RbBiH (P-1) was studied in DFT (PBEsol), where its cell volume per atom equals 32 A^3/atom.

Within HSE06 hybrid DFT, Ag2B2Te3S (C2) is found to have a cell volume per atom of 22 A^3/atom.

Mg6CoGa2 (Imm2) was studied in r2SCAN meta-GGA, where its cell volume per atom equals 19 A^3/atom.

Within EAM (force field), CoNiCuAl3 (P3m1) (-1.6% biaxial strain in the (11-20) plane) is found to have a cell volume per atom of 13 A^3/atom.

Within r2SCAN meta-GGA, ScIrGa2 (Cmcm) (at 1.5 GPa) is found to have a cell volume per atom of 17 A^3/atom.

ordered PbS0.5Se0.5 (I4_1/amd) was studied in DFT (PBEsol), where its cell volume per atom equals 27 A^3/atom.

In the lab, BeCl2 (Ibam) shows a volume of 22.58 Å³/atom (diffraction). SiS2-type beryllium chloride was studied in revTPSS (remark: it relaxed far from the starting structure), where its cell volume per atom equals 35 A^3/atom.

Pd8CuGa2 (Immm) was studied in r2SCAN meta-GGA, where its cell volume per atom equals 15 A^3/atom.

ScNbO4 (scandium niobate) (Cmcm) was studied in r2SCAN meta-GGA, where its cell volume per atom equals 12 A^3/atom.

Within r²SCAN+U, Cu2NiO4 (I4_1/a) is found to have a cell volume per atom of 10 A^3/atom.

Within r2SCAN meta-GGA, Y2ZnGa2 (P4/mbm) is found to have a cell volume per atom of 22 A^3/atom.

Within rev-vdW-DF2, LaThSe4Cl4 (C2) is found to have a cell volume per atom of 29 A^3/atom.

When YN (Fm-3m) is measured, the volume is 14.65 Å³/atom (diffraction). rocksalt yttrium nitride (Fm-3m) was studied in r2SCAN meta-GGA, where its cell volume per atom equals 15 A^3/atom.

Within HSE06 hybrid DFT, Cu2Ni3Sn2 (Cm) is found to have a cell volume per atom of 15 A^3/atom.

Within r²SCAN+U+rVV10, RbCrBr3 (P-1) is found to have a cell volume per atom of 30 A^3/atom.

LaPdAl5 (P4/mmm) was studied in PET-OMat-S (machine-learned potential), where its cell volume per atom equals 20 A^3/atom.

Experiment gives SrAg (Pnma) a volume of 31.59 Å³/atom (diffraction). Within r2SCAN meta-GGA, SrAg (Pnma) is found to have a cell volume per atom of 32 A^3/atom.

Within SevenNet-l3i5 (machine-learned potential), Ag2Ga3Sn3 (C222) is found to have a cell volume per atom of 22 A^3/atom.

Ba2Cr2Ti4O13 (C2/m) was studied in r²SCAN+U, where its cell volume per atom equals 13 A^3/atom.

Within r2SCAN meta-GGA, ScMg4Zr2 (I4/mmm) is found to have a cell volume per atom of 23 A^3/atom.

Experiment gives Cr2B (I4/mcm) a volume of 9.67 Å³/atom (diffraction). Within HSE06 hybrid DFT, Cr2B (dichromium boride) (I4/mcm) is found to have a cell volume per atom of 9 A^3/atom.

CoCu8 (I4/mmm) was studied in HSE06 hybrid DFT, where its cell volume per atom equals 12 A^3/atom.

As measured, unstrained BeO (P63mc) has a volume of 6.90 Å³/atom (diffraction). Within DFT (PBEsol), BeO (beryllium oxide) (F-43m) (under biaxial strain of +1.5% in the (001) plane) is found to have a cell volume per atom of 7 A^3/atom.

Experimentally, SbOF (Pnma) has a volume of 16.62 Å³/atom (diffraction). Within rev-vdW-DF2, L-SbOF (Pnma) is found to have a cell volume per atom of 17 A^3/atom.